Computed values

MgNaN [Pnma, #62] by r2SCAN → heat of formation -0.4 eV/atom
YPS [P21/m] by r2SCAN+rVV10 → heat of formation -1.8 eV/atom
WTiN [P4/nmm, #129] by PET-MAD-S 1.6 (machine-learned potential) → heat of formation -0.4 eV/atom
NaLi2As [P63/mmc] by r2SCAN → heat of formation -0.6 eV/atom
Zn2Cd3MgO6 [P3m1, #156] by r2SCAN → heat of formation -1.6 eV/atom
GeC7 [P-43m, #215] by PBE → heat of formation 0.7 eV/atom
WHfC2 [P-3m1, #164] by SevenNet-l3i5 (machine-learned potential) → heat of formation -0.2 eV/atom
Cd4PCl5 [C2/m, #12] by r2SCAN+rVV10 → heat of formation -1.1 eV/atom
Cs2PtC2 [P-3m1] by PET-MAD-S 1.6 (machine-learned potential) → heat of formation -0.2 eV/atom
FeCsO2 [Cc, #9] by r2SCAN+U → heat of formation -1.8 eV/atom
CoCuKSe2 [Cccm, #66] by r2SCAN → heat of formation -0.7 eV/atom
filled skutterudite Os4ThP12 by r2SCAN → heat of formation -0.7 eV/atom
MnAs2Se2S2 [C2/c, #15] by r2SCAN+rVV10 → heat of formation -0.4 eV/atom
RhLa2N3 [Immm, #71] by PBE → heat of formation -0.9 eV/atom
AuCo3N [Pm-3m, #221] by PBE → heat of formation 0.0 eV/atom
Be3Rh3Ni [R-3, #148] by r2SCAN → heat of formation -0.5 eV/atom
UAsTe [P4/nmm, #129] by PBE → heat of formation -0.7 eV/atom
ScTeCl [Pmmn, #59] by r2SCAN+rVV10 → heat of formation -1.9 eV/atom
Nb3TiC4 [Pm-3m, #221] by PBEsol → heat of formation -0.7 eV/atom
LiHfS2 [R-3m] by r2SCAN+rVV10 → heat of formation -1.7 eV/atom
LuSF [P63/mmc, #194] by r2SCAN → heat of formation -3.2 eV/atom
LiTiRhSn [F-43m] by r2SCAN → heat of formation -0.7 eV/atom
FeCuSm2O6 [P21/c, #14] by HSE06 → heat of formation -2.4 eV/atom
Pa2NiO6 [P42/mnm, #136] by r2SCAN+U → heat of formation -3.3 eV/atom
Pd2NaH2 [I4/mmm, #139] by r2SCAN → heat of formation -0.2 eV/atom
TiAgS2 [P-3m1, #164] by PET-MAD-S 1.6 (machine-learned potential) → heat of formation -1.0 eV/atom
Al3BS6 [P1] by r2SCAN → heat of formation -1.0 eV/atom
Zn4CsP3 [P4/mmm, #123] by r2SCAN+rVV10 → heat of formation -0.4 eV/atom
In2P2O7 [P21/c, #14] by r2SCAN → heat of formation -2.1 eV/atom
RhTeI [C2/m, #12] by r2SCAN+D4 → heat of formation -0.4 eV/atom
NaCd4As3 [P-3m1] by r2SCAN → heat of formation -0.3 eV/atom
alpha-tungstic oxide [P4/nmm, #129] by HSE06 → heat of formation -2.1 eV/atom; vs expt.: WO3 (P21/c): formation enthalpy -842.9 kJ/mol, or -2.184 eV/atom